First-principles data

[LDA+U] C8H4Cr2Te8P2 (Cmce): calculated band gap = 0.5 eV
[r²SCAN] non-crystalline TiAlB (atomic ratio Ti:Al:B = 69:25:6) (remark: a learned potential made the glass; some cells are partly ordered): density = 4.13 g/cm³
[a learned potential, harmonic, on a structure that the potential relaxed and DFT didn't] LiGdTi2O6 (Cmc21): lowest phonon among the waves that double the cell (negative if imaginary) by a learned potential = 12 cm⁻¹, mean phonon frequency by a learned potential = 367 cm⁻¹, zero-point energy by a learned potential = 68.3 meV per atom
[HSE] PbSnO3 (R-3) (remark: doubtful: it relaxed to a cell whose proportions differ from the given one's by over 8%): calculated band gap = 4.5 eV; vs measured: PbSnO3 (Fd-3m): band gap 2.8 eV (powder, UV-vis diffuse reflectance)
[HSE] Ca2CuAuO4 (P4/mmm): calculated band gap = 0.0 eV
[WC] TiAl3-type Pd3In, Ti(In), 1/8 substitution: density of states within about 0.4 eV of the Fermi level = 0.553 states/eV per atom
[r²SCAN+rVV10] bilayer with Bi2Te2Se on top of gallium(II) sulfide: binding energy = 12.96 meV/Å², spacing = 3.548 Å
[LDA] CdMnSi (P4/nmm) (remark: not the ground state): density of states within about 0.2 eV of the Fermi level = 0.777 states/eV per atom, spin polarisation near the Fermi level = -31.04 %, largest spin moment on one atom = 1.923 μB
[r²SCAN] La2Au6Al3 (R-3c): bulk modulus = 112 GPa
[r²SCAN+rVV10] Sn–In–Zr–Ge–O glass (15.9 at.% Sn, 12.4 at.% In, 5 at.% Zr, 2.1 at.% Ge and 64.6 at.% O) (remark: a learned potential made the glass): density = 6.42 g/cm³
[HSE] C8H11NO7 (1-10) surface (P-1), top layer HO, then O, from the bulk band edges: surface electron affinity = 3.6 eV
[r²SCAN] La6NiGe2 (P-62m): formation energy = -0.6 eV per atom
[HSE] BaMg2P2 (P-3m1), S(P): transition level above valence band (+1/0) = 1.76 eV, transition level below conduction band (+1/0) = 0.03 eV
[r²SCAN+rVV10] Ba6SbI5 (C2/m): electrons per atom (filled shells, I 5p) = 5.7, band centre from the Fermi level (filled shells, I 5p) = -5.67 eV
[vdW-DF2] ScRhGe (P-62m), [11-20] axis strained uniaxially by -0.8%: density of states within about 0.2 eV of the Fermi level = 0.410 states/eV per atom
[r²SCAN] DyAl2Si2 (P-3m1): nearest neighbours (Al–Si) = 2.49 Å, nearest neighbours (Dy–Si) = 2.96 Å
[r²SCAN with HSE06 band edges] BeZnSi2P4 (I-4), V(Si), 2b position, fractional coordinates 0, 0, 0.5, optimal growth conditions for forming the defect (remark: further charges may be stable): formation energy with Fermi level at valence band top (charge +2) = 1.37 eV, formation energy with Fermi level at valence band top (charge +1) = 1.80 eV, formation energy with Fermi level at valence band top (charge 0) = 2.48 eV, formation energy with Fermi level at valence band top (charge -1) = 4.77 eV, formation energy with Fermi level at valence band top (charge -2) = 6.43 eV, formation energy with Fermi level at valence band top (charge -3) = 8.30 eV
[BLYP] BaLuO6I (P312), ε_biax = +3% in the (0001) plane: volume = 18 Å³ per atom
[r²SCAN+SOC] YScMn2Si2 (P4mm): magnetic anisotropy constant = 0.28 MJ/m³, magnetic anisotropy energy = 0.096 meV per magnetic atom
[r²SCAN] Ba2Pt4ZnGa3 (P-4m2): states at the Fermi level per eV per atom of its element (Ba 5d) = 0.41, states at the Fermi level per eV per atom of its element (Pt 5d) = 0.29, states at the Fermi level per eV per atom of its element (Zn 3d) = 0.008, states at the Fermi level per eV per atom of its element (Ga 4s) = 0.10, states at the Fermi level per eV per atom of its element (Ga 4p) = 0.47
[r²SCAN] V5Ge2As (I4/mcm): mean interband ε2 from 800 to 2500 nm = 35
[r²SCAN] V2O5 (C2/c): magnetic moment = 0.0 μB per atom
[r²SCAN] LiMgIn (Cmcm): density = 3.90 g/cm³, energy above competing phases = 38 meV/atom, cohesive energy = 2.13 eV/atom, states at Fermi level = 0.33 per eV per atom
[r²SCAN] Bi3NbO7 (C2221), (010) surface, ending in O (out of 4 O) over 2 Bi, 3 O (out of 4 O) and 2 O: surface energy = 0.5 J/m²
[LDA] Ti2CN (Pnnm), in the Zr2CN lattice: calculated band gap = 0.0 eV
[r²SCAN] HfNi15Si4 (P4/mmm): field gradient Vzz (Hf) = 3.88 ×10²¹ V/m², field gradient's asymmetry (Hf) = 0.00, quadrupole coupling size (Hf) = 317 MHz, highest NQR line (Hf) = 67.8 MHz
[r²SCAN+rVV10] hexaindium heptasulfide (101) (P21/m) deposited on lead titanate (100) (P4mm): work of separation = 0.60 J/m², shortest distance across = 2.16 Å, interface dipole = 0.65 eV
[r²SCAN+rVV10] RbPaOBr4 (C2/m): calculated band gap = 2.5 eV
[r²SCAN] LaYCuZn (P4mm): plasma frequency = 3.99 eV, rms Fermi velocity = 4.52 ×10⁵ m/s, resistivity times mean free path = 15.0 ×10⁻¹⁶ Ω m², lowest plasma frequency = 3.62 eV, highest plasma frequency = 4.16 eV, resistivity times mean free path along best axis = 13.7 ×10⁻¹⁶ Ω m²
[r²SCAN+U+rVV10] CsCdMnCl5 (C2/c): calculated band gap = 3.7 eV
[HSE] BN (F-43m), Si(B)-H(i): binding energy (positive if they attract) (Si_B(+1) + H_i(+1) → Si_B–H_i(+2)) = -0.68 eV, binding energy (positive if they attract) (Si_B(+1) + H_i(-1) → Si_B–H_i(0)) = 2.26 eV
[HSE] Zn2C (Fm-3m): onset of strong absorption (10 per μm) = 2.293 eV, reflectance at 589 nm = 31.06 %, extinction coefficient at 589 nm = 0.372, refractive index at 193 nm = 2.559, extinction coefficient at 193 nm = 2.406